## amorphous La2O3, Cr on La's site, mean over sites
HSE results
remark: this method missed its lab check; a learned potential made the glass
vertical level above valence band (charge +3 to +2): 2.01 eV
vertical level below conduction band (charge +3 to +2): 2.75 eV
vertical level above valence band (charge +2 to +1): 2.66 eV
vertical level below conduction band (charge +2 to +1): 2.10 eV
vertical level above valence band (charge +1 to +2): 0.21 eV
vertical level below conduction band (charge +1 to +2): 4.55 eV

## CdAl2Cl8 (space group Pc)
r²SCAN+rVV10 results
energy of formation: -1.72 eV per atom

## PdCuAl2 (space group Fm-3m)
r²SCAN results
density: 6.84 g/cm³
energy above competing phases: 23 meV/atom
cohesive energy: 4.36 eV/atom
states at Fermi level: 0.20 per eV per atom

## CsRbGeS3 (space group C2/m)
r²SCAN+rVV10 results
energy above hull: 0.0 meV/atom
cohesive energy: 3.63 eV/atom
density: 3.40 g/cm³

## ErFe2Si2 (space group I4/mmm)
r²SCAN results
interband ε2 (3 eV): 11
interband ε2 (5 eV): 8.1

## RhSnTe (space group P2_1/c)
r²SCAN results
bulk over shear modulus: 1.72
longitudinal sound speed: 4.60 km/s
transverse sound speed: 2.63 km/s
mean sound speed: 2.93 km/s
Debye temperature: 308 K
minimum lattice thermal conductivity: 0.69 W/(m K)

## CsNaSc2Ir10Ge4 (space group P4/mmm)
r²SCAN results
bulk modulus: 91 GPa

## ferroelectric orthorhombic hafnium dioxide, -2.25% strain along [001], no Poisson relaxation
r²SCAN results
computed smallest direct gap: 5.224 eV
observed: unstrained HfO2 (monoclinic, P21/c): smallest direct gap = 5.61 eV (powder, 300 K, diffuse reflectance)

## FeVCl6 (space group C2/c)
r²SCAN+U+rVV10 shifted to the HSE06 gap results
refractive index at long wavelengths: 2.02
electronic permittivity: 4.07
refractive index at 589 nm: 2.14
birefringence at long wavelengths: 0.096
birefringence at 589 nm: 0.146
onset of direct absorption at 1 per μm: 2.51 eV

## LaAuO2 (space group P6_3/mmc)
r²SCAN shifted to the HSE06 gap with spin–orbit coupling results
refractive index at long wavelengths: 2.16
electronic permittivity: 4.67
refractive index at 589 nm: 2.25
birefringence at long wavelengths: 0.064
birefringence at 589 nm: 0.098
Abbe number: 16

## Cr2BeB2 (space group P4/mbm)
r²SCAN results
mean Bader charge (Cr): 0.69 e
mean Bader charge (Be): 1.51 e
mean Bader charge (B): -1.44 e

## PbGeI4 (space group C2/m)
r²SCAN+rVV10 results
hole density of states mass: 2.8 m_e
effective density of valence states at 300 K: 1.2e+20 per cm³
distance to the next valence band: 0.01 eV